| crystal | space group | system | theory | remark | result | experimental value |
|---|---|---|---|---|---|---|
| monoclinic CrOF | P21/c, monoclinic | - | r²SCAN+U | - | largest local spin moment inside an integration sphere 2.34 Bohr magnetons; E(best non-AM order) − E(best AM order) -8.3 meV per magnetic atom | - |
| orthorhombic LaRh2P | Cmcm, orthorhombic | - | r2SCAN meta-GGA | - | mean net atomic charge of La from Bader analysis 1.54 e; mean net atomic charge of Rh from Bader analysis -0.58 e; mean net atomic charge of P from Bader analysis -0.37 e | - |
| BaIrB | P4/nmm | - | r²SCAN+rVV10 | - | ρ × λ (worst axis) 102 ×10⁻¹⁶ Ω m² | - |
| tetragonal MgMnPd2 | I4/mmm, tetragonal | - | r2SCAN meta-GGA | - | D(EF) 0.27 per eV per atom | - |
| monoclinic Sn5Ge8C | Cm, monoclinic | tin-site lead (site 5 of 5), 1 in every 15 substituted | DFT-LDA | doubtful: it includes the strain energy of another functional's geometry | substitutional energy 0.48 eV | - |
| monoclinic K2Tl3InI6 | C2/m, monoclinic | - | r²SCAN+rVV10 | - | EFG Vzz (K) -0.03 ×10²¹ V/m²; (Vxx − Vyy)/Vzz at the K site 0.39; absolute value of the nuclear quadrupole coupling constant of potassium 0.044 MHz; highest NQR transition frequency for K 0.022 MHz; EFG Vzz (In) 0.039 ×10²¹ V/m²; (Vxx − Vyy)/Vzz at the In site 0.28 | - |
| SrAuGa3 | I4mm | - | r2SCAN meta-GGA | - | reflectivity (450 nm) 52 %; reflectivity (550 nm) 57 %; reflectivity (633 nm) 67 %; reflectivity (650 nm) 68 % | - |
| monoclinic Rb3Tl2AgCl6 | C2/m, monoclinic | - | HSE06 hybrid DFT | - | calculated band gap Eg 4.50 eV | - |
| rhombohedral Sr2BiNbO6 | R-3, rhombohedral | using the Ba2BiNbO6 cell parameters | DFT (PBEsol) | - | wavenumber of the lowest-lying optical phonon at the Brillouin zone centre (negative if imaginary) -77.14 1/cm; mean electronic dielectric constant ε∞ 5.917; direction-averaged n(0) 2.433; double refraction (ne − no) -0.020 | - |
| monoclinic La4PTeSe2 | P2/m, monoclinic | - | r²SCAN+rVV10 | - | C46 25.8 GPa | - |
| half-Heusler HfIrSb | F-43m, cubic | - | GW (G0W0 from r²SCAN) | - | calculated smallest valence-to-conduction band separation at the same k-point 1.51 eV; quasiparticle weight at the valence band maximum 0.79; renormalisation factor Z at the conduction-band minimum 0.81; calculated band gap including spin-orbit coupling 1.37 eV; calculated smallest direct gap including spin–orbit coupling (SOC) 1.37 eV | - |
| Cs2CO3 | P21/c | - | HSE06 hybrid DFT | - | formation enthalpy -1.78 eV atom⁻¹ | formation enthalpy = -1139.7 kJ/mol, or -1.9687 eV/atom (298 K) |
| orthorhombic HfTa3Si2 (101) surface | Fmm2, orthorhombic | - | r2SCAN meta-GGA | - | E_surf 2.61 J/m² | - |
| rhodium(110)/copper aluminum disulfide (101) stack, lattice match 2 | - | - | r²SCAN+rVV10 | - | d_min (film–substrate) 2.19 Å; interface dipole potential step ΔV -0.866 eV | - |
| CaF2 | Fm-3m | Mn substituting for Ca, 1 in 8 | PBEsol+DMFT | - | max. long-lived d moment (PM state) 4.938 Bohr magnetons; maximum short-time (τ = 0) d-shell moment 4.944 Bohr magnetons | - |
| tetragonal Sr2Rh3PdSb4 | P-4m2, tetragonal | - | r2SCAN meta-GGA | - | average volume per atom 22.4 Å3/atom | - |
| monoclinic Sc2CoGaGe | C2/m, monoclinic | - | r2SCAN meta-GGA | - | average volume per atom 17.1 Å3/atom | - |
| CsCl-type CaHg | Pm-3m, cubic | - | r2SCAN meta-GGA | - | unscreened intraband plasma energy 6.69 eV; lowest plasmon energy 6.83 eV; LSPR quality factor −ε′/ε″ (λ = 633 nm) 1.7; solar absorptance of an opaque sample 25 %; T_vis of a 10 nm film 54 %; mean imaginary part of the interband dielectric function from 800 to 2500 nm 11 | - |
| glassy Ta0.42Ti0.27Zr0.21Hf0.1O2.21 | - | - | r²SCAN+rVV10 | a learned potential made the glass; this method failed its lab check; its conductivities tend to be low | Allen–Feldman κ at 600 K 0.975 W m-1 K-1 | - |
| monoclinic AgZn4Ga5 | C2/m, monoclinic | - | r2SCAN meta-GGA | - | imaginary part of the interband dielectric function at 0.5 eV 202; imaginary part of the interband dielectric function at 0.75 eV 117; imaginary part of the interband dielectric function at 1 eV 74; imaginary part of the interband dielectric function at 1.25 eV 50; imaginary part of the interband dielectric function at 1.5 eV 35; imaginary part of the interband dielectric function at 2 eV 23 | - |
| rhombohedral B4C | - | - | BLYP | - | formation enthalpy -0.05 eV atom⁻¹ | formation enthalpy = -17.1 kcal/mol (298 K) |
| orthorhombic W2AuPd3 | Pmm2, orthorhombic | +0.8% strain applied along the [001] axis | r2SCAN meta-GGA | - | lattice parameter a 2.769 Å; lattice parameter b 3.981 Å; unit-cell parameter c 8.311 Å; calculated density 16.02 g/cm3; average distance from each atom to its closest neighbor 2.723 Å; shortest Pd–X distance (X in the first shell) 2.706 Å | - |
| tetragonal BaZrN2 | P4/nmm, tetragonal | zirconium-site vanadium | r²SCAN with HSE06 band edges | further charges may be stable | ZPL energy for hole capture by the 0 charge state 1.52 eV; Franck-Condon shift dFC for capture of a hole by a center of charge 0 0.37 eV; avg. phonon energy (h⁺ capture at q = 0) 74 meV; lower bound on the HR factor for hole capture at charge 0 4.9; ΔEb (classical, nonradiative hole capture, q = 0) 0.90 eV; PL peak position for radiative hole capture by the 0 charge state 1.15 eV | - |
| PbSe | I4/mmm | at 2 GPa | r²SCAN+rVV10 | - | average volume per atom 29.1 Å3/atom | PbSe (Fm-3m) at ambient pressure: volume = 28.67 Å³/atom (298 K, diffraction) |
| Chevrel-phase Mo3S4 | - | sulfur-site chlorine (3-fold site), 1 in every 16 substituted | r2SCAN meta-GGA | - | lattice parameter a 9.299 Å; unit-cell parameter c 10.85 Å; ⟨d⟩ from the doped site to its 3 NNs 2.518 Å; volume change per atom 0.084 % | - |
| orthorhombic Cs2VI2Cl4 | Immm, orthorhombic | - | r²SCAN+U+rVV10 | - | calculated band gap Eg 0.48 eV | - |
| orthorhombic Ba2NiUS5 | Cmc21, orthorhombic | - | r²SCAN+rVV10 | - | EFG Vzz (Ni) 11.2 ×10²¹ V/m²; (Vxx − Vyy)/Vzz at the Ni site 0.46; absolute value of the nuclear quadrupole coupling constant of nickel 44.0 MHz; highest NQR transition frequency for Ni 22.8 MHz | - |
| orthorhombic Ba3CaBi2O9 | Immm, orthorhombic | - | r2SCAN meta-GGA | - | mh* (∥ a) 1.3 m_e; c-axis hole effective mass 3.5 m_e; hole eff. mass (b direction) 31 m_e | - |
| trigonal Ag5MgSbO6 | P-31c, trigonal | at 300 kelvin | r2SCAN meta-GGA | - | third-order anharmonic force in classically sampled thermal configurations as a percent of the harmonic force 19; four-phonon share of heat-carrying phonon scattering in per cent 23; percentage contribution of tunneling to thermal conductivity 17 | - |
| monoclinic KLiCuI3 | P21/m, monoclinic | - | r²SCAN+rVV10 | - | absolute value of the nuclear quadrupole coupling constant of lithium 0.019 MHz; highest NQR transition frequency for Li 0.009 MHz; EFG Vzz (Cu) -1.28 ×10²¹ V/m²; (Vxx − Vyy)/Vzz at the Cu site 0.21; absolute value of the nuclear quadrupole coupling constant of copper 6.78 MHz; highest NQR transition frequency for Cu 3.42 MHz | - |
| monoclinic NaUBr6 | C2, monoclinic | - | r²SCAN+U | - | EFG Vzz (Na) -0.31 ×10²¹ V/m²; (Vxx − Vyy)/Vzz at the Na site 0.15; absolute value of the nuclear quadrupole coupling constant of sodium 0.784 MHz; highest NQR transition frequency for Na 0.393 MHz | - |
| orthorhombic Rb2RhSe2 | Immm, orthorhombic | - | HSE06 hybrid DFT | - | size of the largest magnetic moment inside any rhodium atomic sphere 0.69 Bohr magnetons | - |